According to r2SCAN+rVV10, PuK2Cl4F2 (C2/m, no. 12) has a volume of 24.3 Å³/atom.

At the SCAN+rVV10 level, YTaO4 (I-4m2) shows a volume of 14.6 Å³/atom. When YTaO4 (P2/c) is measured, the volume is 12.21 Å³/atom (diffraction).

At the LDA level, ZnTlI3 (C2/m, no. 12) shows a volume of 34.8 Å³/atom.

According to LDA, ordered Ca2Pb3As3O12Br0.5Cl0.5 (P-3, no. 147) has a volume of 14.7 Å³/atom.

According to MACE-MPA-0 (machine-learned potential), Sc3Sb2Te (C2/c, no. 15) has a volume of 25.7 Å³/atom.

According to r2SCAN-L, inverse perovskite SnCa3O (uniaxial [111] strain of -0.75%) has a volume of 22.1 Å³/atom. Experiment gives unstrained SnCa3O (Pm-3m) a volume of 22.59 Å³/atom (diffraction).

According to r2SCAN+rVV10, PtTlSe (C2/m, no. 12) has a volume of 24.6 Å³/atom.

According to r2SCAN, SrPdGa2Ge (Imm2) has a volume of 20.0 Å³/atom.

At the r2SCAN level, Sc3WB7 (Cmcm) shows a volume of 10.4 Å³/atom.

According to r2SCAN, RhYGe (P-62m, no. 189) has a volume of 18.5 Å³/atom.

At the r2SCAN+rVV10 level, SnCa3Te4 (P4/mmm, no. 123) shows a volume of 32.0 Å³/atom.

At the WC level, ordered Mg0.2Hg0.8Se0.4Te0.6 (I-4m2, no. 119) shows a volume of 30.9 Å³/atom.

At the r2SCAN+rVV10 level, C4H4N2O10V4Zn (Cmcm, no. 63) shows a volume of 11.3 Å³/atom. As measured, C4H4N2O10V4Zn (Cmcm) has a volume of 11.54 Å³/atom (223 K, diffraction).

At the r2SCAN+rVV10 level, Be2F3I (Cm) shows a volume of 18.8 Å³/atom.

According to r2SCAN, Sn2Zr6O (Fm-3m, no. 225) has a volume of 20.1 Å³/atom.

According to PBEsol, Al3Pd5 (Cmmm, no. 65) has a volume of 14.1 Å³/atom.